First-principles data

According to r2SCAN meta-GGA, Al7BeAg15EuB8O32 [P1, #1] has a volume of 11 Å³/atom. According to DD-RSH-CAM, In substituting for W (In_{W}) in 2H-tungsten diselenide (remark: further charges may be stable) has a zero phonon line (electron capture at charge 0) of 0.85 eV, a relaxation energy (electron capture at charge 0) of 0.09 eV, a mean phonon energy (electron capture at charge 0) of 17 meV, a lower bound on the Huang Rhys factor (electron capture at charge 0) of 5.1, a classical barrier to nonradiative capture (electron capture at charge 0) of 1.64 eV and an emission peak if radiative (electron capture at charge 0) of 0.76 eV. According to HSE06 hybrid DFT, the Ca 2p3/2 XPS peak of Au2CaGe2 [I4/mmm, #139] has a binding energy from the Fermi level of 345.66 eV. At the r2SCAN with HSE06 band edges level, interstitial Sr in Ba2SrO3 [Immm] (remark: further charges may be stable) shows a transition level above valence band (+2/+1) of 3.53 eV, a transition level below conduction band (+2/+1) of 0.02 eV, a transition level above valence band (+1/0) of 3.54 eV and a transition level below conduction band (+1/0) of 0.00 eV. According to r2SCAN meta-GGA, GaZn6PdBa2 [R-3m, #166] has an electrons per atom (filled shells, Ba 5p) of 6.0, a band centre from the Fermi level (filled shells, Ba 5p) of -14.08 eV, an electrons per atom (filled shells, Pd 4d) of 9.6, a band centre from the Fermi level (filled shells, Pd 4d) of -3.47 eV, an electrons per atom (filled shells, Zn 3d) of 10 and a band centre from the Fermi level (filled shells, Zn 3d) of -7.47 eV. At the HSE06 hybrid DFT level, CrYSb3 [Pbcm, #57] shows a calculated band gap of 0.0 eV. At the DFT (PBEsol) level, Ruddlesden-Popper Sr2TiO4 [I4/mmm] (+1.2% shear strain between [110] and [001]) shows a lowest optical phonon at the zone centre (negative if imaginary) of 112.8 cm⁻¹, a mean electronic relative permittivity of 5.027 and a long-wavelength refractive index (mean over directions) of 2.242. As measured, unstrained Sr2TiO4 (I4/mmm) has an electronic permittivity of 4.5 (powder, infrared reflectivity fit). According to r2SCAN+rVV10, PtHo7I12 [R-3, #148] (remark: 4f levels left out) has an energy above hull of 7 meV/atom, a density of 6.68 g/cm³, a net moment without 4f moments of 0.00 μB per formula unit and a formation energy with spin-orbit coupling of -1.469 eV/atom. Measurements on it find a density of 6.452 g/cm³ (single crystal, 293 K, X-ray density, single-crystal X-ray diffraction). At the r2SCAN meta-GGA level, Al2ZnSiO6 [R3, #146] shows a formation energy of -2.8 eV/atom. At the DFT (PBEsol) level, a (10-10) slab of InPd3Hf2 [P-3m1, #164] (8.0 Å film) shows a density of states within about 0.2 eV of the Fermi level of 0.757 states/eV per atom. According to M05, ScGaN2 [P-3m1] has a calculated smallest direct gap of 2.814 eV and a median energy of the optical transitions of 7.717 eV. According to r2SCAN+rVV10 shifted to the HSE06 gap, Ru2Rb4OCl10 [I4/mmm, #139] has a calculated onset above band gap of 0.27 eV and an onset of direct absorption at 10 per μm of 1.93 eV.